trigonal Ca3Ga3NbSi2O14 in P321, no. 150 by a hybrid's calculation of manganese's light (HSE06 ΔSCF on r²SCAN+U's structure, scaled to measurement) => Mn²⁺ emission energy 2.127 eV
monoclinic lead zinc aluminum fluoride (PbZnAlF7) in C2/c, no. 15, ion: Mn2+ by a hybrid's calculation of manganese's light (HSE06 ΔSCF on r²SCAN+U's structure, scaled to measurement) => Mn²⁺ emission energy 2.35 eV